Researchers measured Ta (Im-3m, 2 atoms per cell, single crystal, native mineral grains, possibly impure) and found that its unit cell volume is 35.8 Å³, or 17.90 Å³ per atom.
When FePd3 (Pm-3m, 4 atoms per cell) is measured, the unit cell volume is 57.02 Å³, or 14.26 Å³ per atom.
When C10H10O3 (P-1, Z = 2, 100 K, diffraction) is measured, the unit cell volume is 438 Å³, or 9.52 Å³ per atom.
Researchers measured AgGaSe2 (chalcopyrite, I-42d, 16 atoms per cell) and found that its unit cell volume is 388.2 Å³, or 24.26 Å³ per atom.